With r²SCAN, we obtain for La3Pt2Sn4 (C2/m) a plasma frequency of 2.64 eV, a rms Fermi velocity of 3.45 ×10⁵ m/s, a resistivity times mean free path of 27.7 ×10⁻¹⁶ Ω m², a lowest plasma frequency of 2.08 eV, a highest plasma frequency of 3.03 eV and a resistivity times mean free path along best axis of 24.1 ×10⁻¹⁶ Ω m².

Calculations on CuSb2 (Pnnm) with r²SCAN yield a mean Bader charge (Cu) of -0.14 e and a mean Bader charge (Sb) of 0.07 e.

With HLE17, we obtain for carbon dioxide (Pbcn, orthorhombic) (at 1 GPa) (remark: doubtful) a hole mass (harmonic mean over directions) of 3.877 m_e.

Calculations on AlC₃Nb₄ MAX phase(101̄1) (Nb (out of NbC) termination above Al (out of NbAl), C, Nb (out of NbAl) and Nb) with r²SCAN yield a work function of 4.0 eV.

With PET-OMat-S+D3(BJ) (machine-learned potential), we obtain for Be₂GeP₄Sn (I4̄, tetragonal) a volume of 18 Å³ per atom.

Calculations on Ge3N4 (Cmmm) with r²SCAN yield a shear modulus of 137 GPa and a Young's modulus of 343 GPa. In the lab, Ge3N4 (γ, spinel, Fd-3m) shows a shear modulus of 141 GPa (nanoindentation).

With r2SCAN+rVV10, we obtain for BaO₃Ta (Pm3̄m, cubic) a net magnetic moment of 0.0 μB per atom.

Calculations on IrRu₃Sc₄ (I4/mmm, tetragonal) with r²SCAN yield a states at the Fermi level per eV per atom of its element (Sc 3d) of 0.42, a states at the Fermi level per eV per atom of its element (Ru 4d) of 0.50 and a states at the Fermi level per eV per atom of its element (Ir 5d) of 0.21.

With r2SCAN+rVV10, we obtain for C₂₆H₁₆N₆ (P1̄, triclinic) a gap slope with pressure of -48.7 meV/GPa, a calculated gap slope with log volume of 0.56 eV, a calculated least direct gap slope with log volume of 0.40 eV and a hydrostatic bulk modulus of 11.4 GPa.

With HISS, we obtain for cobalt triantimonide (Im3̄, cubic) (on the r2SCAN structure) a calculated least direct gap of 1.05 eV. In the lab, it shows a band gap of 0.03 eV (skutterudite, ultraviolet photoemission spectroscopy).

With r²SCAN, we obtain for Ba₂F₂MnSe₂ (P4̄m2, tetragonal) an elastic constant (C11) of 94.7 GPa, an elastic constant (C12) of 25.0 GPa, an elastic constant (C13) of 39.0 GPa, an elastic constant (C33) of 60.5 GPa, an elastic constant (C44) of 33.4 GPa and an elastic constant (C66) of 21.1 GPa.

Calculations on AlBa₃O₅(001) (I4/mcm, tetragonal) (a half-occupied layer of Ba₂O termination above 2 O) with r²SCAN yield an outer atoms move out from slab middle (Ba) of -0.19 Å and an outer atoms move out from slab middle (O) of -0.27 Å.

Calculations on Cu₂Si₂Ti (I4/mmm, tetragonal) with r²SCAN yield a colour CIELAB (L*) of 77, a colour CIELAB (a*) of 4, a colour CIELAB (b*) of -1 and a colour CIELAB (C*) of 5.

With r²SCAN, we obtain for NaMoO2 (R-3m) a largest atomic moment of 0.75 μB, a magnetisation of 0.00 T, a size of the spin polarisation at Fermi level of 0.00 % and a lead of parallel spins over the best other order of -29 meV per magnetic atom.

Calculations on Zr23S32 (P1) with r²SCAN yield a nearest neighbours (Zr–S) of 2.47 Å.

With r2SCAN with independent particles and G0W0's gap, where absorption reaches 1 per μm, we obtain for Mg3NiO4 (Pm-3m) (gap: G0W0, wavelength: 248, thickness: 500) a photon energy at which absorption reaches 1 per μm of 4.79 eV.